First-principles data

ZrCo2Sn (I4/mmm, no. 139) / GGA-PBEsol / total magnetic moment per atom: 0.50 μB/atom; vs measured: ZrCo2Sn (Fm-3m): saturation moment per atom = 0.41 μB
Ag3TaS4 (P-43m, no. 215), Ni_Ta / r²SCAN+rVV10 with HSE06 band edges (remark: further charges may be stable) / (2-/3-) level relative to the valence band maximum: 2.75 eV / (2-/3-) level's depth below the conduction band minimum: 0.03 eV